formula  method  lattice constant a [Å]  density [g/cm³]  mean distance to the nearest neighbour [Å]  mean distance from S to its 6 nearest neighbours [Å]  lab value
B1 CaS  PBEsol  5.631  2.683  2.816  2.816  a = 5.69 Å (powder, X-ray diffraction), density = 2.602 g/cm³ (oldhamite, X-ray)